Simulation summary

With DFT (PBEsol), we obtain for cubic boron nitride (P = 6 GPa) a polycrystalline Poisson's ratio ν (Hill average) of 0.131, a longitudinal wave speed cL in a polycrystal of 16.23 km s⁻¹, a transverse wave speed cT in a polycrystalline solid of 10.58 km s⁻¹ and a Debye temperature derived from elastic moduli of 1923 K. In the lab, BN (cubic, F-43m) at ambient pressure shows a Poisson's ratio of 0.15 and a longitudinal speed of sound of 16365 m/s (polycrystal, sintered single-phase compact). In the lab, BN (zinc blende, F-43m) at ambient pressure shows a transverse speed of sound of 11200 m/s (orientational average, inelastic X-ray scattering). In the lab, BN (zincblende, F-43m) at ambient pressure shows a Debye temperature of 1700 K.
Calculations on cubic barium tin oxide (P = 10 GPa) with DFT (PBEsol) yield a polycrystalline Poisson's ratio ν (Hill average) of 0.260, a longitudinal wave speed cL in a polycrystal of 6.800 km s⁻¹, a transverse wave speed cT in a polycrystalline solid of 3.873 km s⁻¹ and a Debye temperature derived from elastic moduli of 541.2 K. Experiment gives BaSnO3 (Pm-3m) a transverse speed of sound of 3.81 km/s (at 95% of the theoretical density, at room temperature, by ultrasonic pulse-echo, on a sintered polycrystal). Experiment gives BaSnO3 (cubic, Pm-3m) at ambient pressure a Poisson's ratio of 0.22 (ceramic, 298 K, about 95% dense, derived from measured E and G), a longitudinal speed of sound of 6373 m/s (ceramic, about 95% dense, ultrasonic pulse-echo) and a Debye temperature of 522 K (ceramic, from elastic constants, about 95% dense, ultrasonic pulse-echo).
Calculations on AuCu3-type YSn3 in Pm-3m, #221 with DFT (r2SCAN) yield a polycrystalline Poisson's ratio ν (Hill average) of 0.361, a longitudinal wave speed cL in a polycrystal of 3.519 km s⁻¹, a transverse wave speed cT in a polycrystalline solid of 1.641 km s⁻¹ and a Debye temperature derived from elastic moduli of 185.9 K. Measurements on it find a Debye temperature of 210 K (calorimetric).
Calculations on cubic boron monoarsenide (under biaxial strain of +1.6% in the (111) plane) with DFT (PBEsol) yield a polycrystalline Poisson's ratio ν (Hill average) of 0.128, a longitudinal wave speed cL in a polycrystal of 7.531 km s⁻¹, a transverse wave speed cT in a polycrystalline solid of 4.921 km s⁻¹ and a Debye temperature derived from elastic moduli of 667.1 K. Experimentally, unstrained BAs (cubic, F-43m) has a Poisson's ratio of 0.22. Experimentally, unstrained BAs (zincblende, F-43m) has a Debye temperature of 800 K.
Calculations on caesium hexafluorosilicate in Fm-3m, #225 with DFT (PBEsol) yield a polycrystalline Poisson's ratio ν (Hill average) of 0.338, a longitudinal wave speed cL in a polycrystal of 2.714 km s⁻¹, a transverse wave speed cT in a polycrystalline solid of 1.342 km s⁻¹ and a Debye temperature derived from elastic moduli of 167.8 K.
With PET-OMAD-S (machine-learned potential), we obtain for antifluorite dilithium telluride a polycrystalline Poisson's ratio ν (Hill average) of 0.265, a longitudinal wave speed cL in a polycrystal of 3.700 km s⁻¹, a transverse wave speed cT in a polycrystalline solid of 2.093 km s⁻¹ and a Debye temperature derived from elastic moduli of 246.1 K.
Calculations on antifluorite dirubidium oxide with DFT (PBEsol) yield a polycrystalline Poisson's ratio ν (Hill average) of 0.336, a longitudinal wave speed cL in a polycrystal of 3.120 km s⁻¹, a transverse wave speed cT in a polycrystalline solid of 1.549 km s⁻¹ and a Debye temperature derived from elastic moduli of 177.2 K.
With DFT (PBEsol), we obtain for YNiSb in F-43m a polycrystalline Poisson's ratio ν (Hill average) of 0.245, a longitudinal wave speed cL in a polycrystal of 5.031 km s⁻¹, a transverse wave speed cT in a polycrystalline solid of 2.922 km s⁻¹ and a Debye temperature derived from elastic moduli of 352.3 K.
Calculations on cubic potassium tantalum oxide with DFT (PBEsol) yield a polycrystalline Poisson's ratio ν (Hill average) of 0.239, a longitudinal wave speed cL in a polycrystal of 7.324 km s⁻¹, a transverse wave speed cT in a polycrystalline solid of 4.290 km s⁻¹ and a Debye temperature derived from elastic moduli of 606.9 K. Measurements on it find a Poisson's ratio of 0.27 and a Debye temperature of 311 K (single crystal).
With DFT (LDA), we obtain for body-centered cubic elemental sodium (starting from a body-centered cubic lattice) a polycrystalline Poisson's ratio ν (Hill average) of 0.347. In the lab, Na (Im-3m) shows a Poisson's ratio of 0.315 (bcc, 90 K).
With DFT (PBEsol), we obtain for L12 AuCu3 in Pm-3m, #221 (P = 8 GPa) a polycrystalline Poisson's ratio ν (Hill average) of 0.358, a longitudinal wave speed cL in a polycrystal of 4.818 km s⁻¹, a transverse wave speed cT in a polycrystalline solid of 2.267 km s⁻¹ and a Debye temperature derived from elastic moduli of 329.6 K. When AuCu3 (Pm-3m) at ambient pressure is measured, the Debye temperature is 284 K.
With PET-OMAD-S (machine-learned potential), we obtain for zincblende zinc(II) oxide a polycrystalline Poisson's ratio ν (Hill average) of 0.376, a longitudinal wave speed cL in a polycrystal of 5.827 km s⁻¹, a transverse wave speed cT in a polycrystalline solid of 2.597 km s⁻¹ and a Debye temperature derived from elastic moduli of 383.3 K. Experimentally, ZnO (P63mc) has a Poisson's ratio of 0.34, a longitudinal speed of sound of 6350 m/s and a transverse speed of sound of 2945 m/s (single crystal, thickness shear mode). Experimentally, ZnO (wurtzite, P63mc) has a Debye temperature of 416 K (extrapolated to 0 K).
Calculations on B1 lithium chloride with DFT (r2SCAN) yield a polycrystalline Poisson's ratio ν (Hill average) of 0.220, a longitudinal wave speed cL in a polycrystal of 5.760 km s⁻¹, a transverse wave speed cT in a polycrystalline solid of 3.451 km s⁻¹ and a Debye temperature derived from elastic moduli of 444.3 K. In the lab, it shows a Poisson's ratio of 0.245 (298 K), a longitudinal speed of sound of 5.26 km/s (NaCl structure, polycrystal, derived from elastic constants and density, VRH average), a transverse speed of sound of 3.052 km/s (rock salt, 295 K, Hill average of measured single-crystal constants, ultrasonic pulse) and a Debye temperature of 429 K (NaCl structure, 0 K, from elastic constants, low-temperature limit).
With DFT (PBEsol), we obtain for half-Heusler lithium zinc arsenide in F-43m, #216 a polycrystalline Poisson's ratio ν (Hill average) of 0.207, a longitudinal wave speed cL in a polycrystal of 4.975 km s⁻¹, a transverse wave speed cT in a polycrystalline solid of 3.023 km s⁻¹ and a Debye temperature derived from elastic moduli of 387.0 K.
With DFT (PBEsol), we obtain for vacancy-ordered double perovskite cesium hexachlorotungstate(IV) a polycrystalline Poisson's ratio ν (Hill average) of 0.280, a longitudinal wave speed cL in a polycrystal of 2.226 km s⁻¹, a transverse wave speed cT in a polycrystalline solid of 1.230 km s⁻¹ and a Debye temperature derived from elastic moduli of 132.9 K.
With DFT (LDA), we obtain for B2 caesium bromide a polycrystalline Poisson's ratio ν (Hill average) of 0.258, a longitudinal wave speed cL in a polycrystal of 2.750 km s⁻¹, a transverse wave speed cT in a polycrystalline solid of 1.570 km s⁻¹ and a Debye temperature derived from elastic moduli of 157.8 K. Measurements on it find a Poisson's ratio of 0.27, a longitudinal speed of sound of 2.478 km/s (CsCl type, single crystal, 298 K, Hill average of single-crystal constants, ultrasonic pulse), a transverse speed of sound of 1.393 km/s (CsCl structure, polycrystal, derived from elastic constants and density, VRH average) and a Debye temperature of 145 K (single crystal, calorimetric, specific heat at 1.7-20 K).
Calculations on cadmium(II) telluride (P = 6 GPa) with DFT (PBEsol) yield a polycrystalline Poisson's ratio ν (Hill average) of 0.426, a longitudinal wave speed cL in a polycrystal of 3.562 km s⁻¹, a transverse wave speed cT in a polycrystalline solid of 1.279 km s⁻¹ and a Debye temperature derived from elastic moduli of 138.2 K. When CdTe (F-43m) at ambient pressure is measured, the longitudinal speed of sound is 3.08 km/s and the Debye temperature is 161 K (calorimetric, low-temperature heat capacity). When CdTe (zincblende, F-43m) at ambient pressure is measured, the Poisson's ratio is 0.41 and the transverse speed of sound is 1.7 km/s (300 K).
With DFT (PBEsol), we obtain for cubic perovskite potassium calcium trifluoride a polycrystalline Poisson's ratio ν (Hill average) of 0.285, a longitudinal wave speed cL in a polycrystal of 5.813 km s⁻¹, a transverse wave speed cT in a polycrystalline solid of 3.189 km s⁻¹ and a Debye temperature derived from elastic moduli of 410.3 K.
Calculations on rock-salt BaS in Fm-3m (at 4 GPa) with DFT (PBEsol) yield a polycrystalline Poisson's ratio ν (Hill average) of 0.301, a longitudinal wave speed cL in a polycrystal of 4.657 km s⁻¹, a transverse wave speed cT in a polycrystalline solid of 2.484 km s⁻¹ and a Debye temperature derived from elastic moduli of 267.0 K.
With DFT (PBEsol), we obtain for 3C-carborundum (under biaxial strain of +2% in the (110) plane) a polycrystalline Poisson's ratio ν (Hill average) of 0.145, a longitudinal wave speed cL in a polycrystal of 11.80 km s⁻¹, a transverse wave speed cT in a polycrystalline solid of 7.601 km s⁻¹ and a Debye temperature derived from elastic moduli of 1128 K. In experiments on unstrained SiC (3C (β), F-43m), the Poisson's ratio is 0.14. In experiments on unstrained SiC (3C, F-43m), the Debye temperature is 1200 K (quoted as acoustic-phonon Debye temperature, approximate). In experiments on unstrained SiC (cubic, F-43m), the longitudinal speed of sound is 11.2 km/s. In experiments on unstrained SiC (phase not stated), the transverse speed of sound is 7.52 km/s (ceramic, 293 K, sintered).
Calculations on B1 rubidium iodide with DFT (LDA) yield a polycrystalline Poisson's ratio ν (Hill average) of 0.314, a longitudinal wave speed cL in a polycrystal of 2.427 km s⁻¹, a transverse wave speed cT in a polycrystalline solid of 1.264 km s⁻¹ and a Debye temperature derived from elastic moduli of 118.6 K. In the lab, it shows a Poisson's ratio of 0.303 (isotropic average of measured elastic constants), a longitudinal speed of sound of 2.245 km/s (298 K), a transverse speed of sound of 1.198 km/s (298 K) and a Debye temperature of 106 K (NaCl type, calorimetric).
With DFT (PBEsol), we obtain for rock-salt MgSe in Fm-3m a polycrystalline Poisson's ratio ν (Hill average) of 0.223, a longitudinal wave speed cL in a polycrystal of 5.427 km s⁻¹, a transverse wave speed cT in a polycrystalline solid of 3.241 km s⁻¹ and a Debye temperature derived from elastic moduli of 392.1 K.
With DFT (PBEsol), we obtain for aluminium antimonide a polycrystalline Poisson's ratio ν (Hill average) of 0.273, a longitudinal wave speed cL in a polycrystal of 4.681 km s⁻¹, a transverse wave speed cT in a polycrystalline solid of 2.614 km s⁻¹ and a Debye temperature derived from elastic moduli of 280.9 K. Measurements on it find a Poisson's ratio of 0.268 (isotropic average of measured elastic constants), a longitudinal speed of sound of 4.91 km/s, a transverse speed of sound of 2.84 km/s and a Debye temperature of 292 K.
With DFT (PBEsol), we obtain for ordered Sc0.5Al0.5N in P4/mmm, #123 (ε_[110] = +1.2%, uniaxial) a polycrystalline Poisson's ratio ν (Hill average) of 0.187, a longitudinal wave speed cL in a polycrystal of 10.45 km s⁻¹, a transverse wave speed cT in a polycrystalline solid of 6.484 km s⁻¹ and a Debye temperature derived from elastic moduli of 988.4 K.
Calculations on antifluorite dipotassium sulfide with DFT (PBEsol) yield a polycrystalline Poisson's ratio ν (Hill average) of 0.286, a longitudinal wave speed cL in a polycrystal of 4.257 km s⁻¹, a transverse wave speed cT in a polycrystalline solid of 2.329 km s⁻¹ and a Debye temperature derived from elastic moduli of 241.1 K.
Calculations on calcia with DFT (PBEsol) yield a polycrystalline Poisson's ratio ν (Hill average) of 0.219, a longitudinal wave speed cL in a polycrystal of 8.072 km s⁻¹, a transverse wave speed cT in a polycrystalline solid of 4.842 km s⁻¹ and a Debye temperature derived from elastic moduli of 667.9 K. When CaO (Fm-3m) is measured, the Poisson's ratio is 0.223 (rock salt, 273 K, Hill average of single-crystal constants, ultrasonic pulse), the longitudinal speed of sound is 8.094 km/s (300 K, isotropic average from elastic moduli), the transverse speed of sound is 4.92 km/s (298 K) and the Debye temperature is 674.4 K (rock salt, 298 K, from elastic constants, Hill average, pulse ultrasonics).
Calculations on B1 lead sulphide with DFT (PBEsol) yield a polycrystalline Poisson's ratio ν (Hill average) of 0.268, a longitudinal wave speed cL in a polycrystal of 3.680 km s⁻¹, a transverse wave speed cT in a polycrystalline solid of 2.073 km s⁻¹ and a Debye temperature derived from elastic moduli of 232.7 K. Experimentally, it has a Poisson's ratio of 0.276 (isotropic average of measured elastic constants), a longitudinal speed of sound of 4080 m/s (cubic, 298 K), a transverse speed of sound of 1900 m/s (300 K, ultrasonic pulse-echo) and a Debye temperature of 228 K.
With DFT (PBEsol), we obtain for perovskite-type YRh3B a polycrystalline Poisson's ratio ν (Hill average) of 0.294, a longitudinal wave speed cL in a polycrystal of 5.916 km s⁻¹, a transverse wave speed cT in a polycrystalline solid of 3.197 km s⁻¹ and a Debye temperature derived from elastic moduli of 437.8 K.
Calculations on CsCl-type AlNi with DFT (PBEsol) yield a polycrystalline Poisson's ratio ν (Hill average) of 0.301, a longitudinal wave speed cL in a polycrystal of 6.788 km s⁻¹, a transverse wave speed cT in a polycrystalline solid of 3.619 km s⁻¹ and a Debye temperature derived from elastic moduli of 529.9 K. In the lab, it shows a Poisson's ratio of 0.307.
Calculations on Mo3Ti in Pm-3n with DFT (r2SCAN) yield a polycrystalline Poisson's ratio ν (Hill average) of 0.356, a longitudinal wave speed cL in a polycrystal of 6.038 km s⁻¹, a transverse wave speed cT in a polycrystalline solid of 2.855 km s⁻¹ and a Debye temperature derived from elastic moduli of 380.8 K.
Calculations on TiNbMoAl in F-43m, #216 with DFT (r2SCAN) yield a polycrystalline Poisson's ratio ν (Hill average) of 0.352, a longitudinal wave speed cL in a polycrystal of 6.100 km s⁻¹, a transverse wave speed cT in a polycrystalline solid of 2.913 km s⁻¹ and a Debye temperature derived from elastic moduli of 384.3 K.
With SevenNet-0 (machine-learned potential), we obtain for RbAgF3 in Pm-3m, #221 (initial structure: I4/mcm) a polycrystalline Poisson's ratio ν (Hill average) of 0.362, a longitudinal wave speed cL in a polycrystal of 3.503 km s⁻¹, a transverse wave speed cT in a polycrystalline solid of 1.627 km s⁻¹ and a Debye temperature derived from elastic moduli of 210.5 K.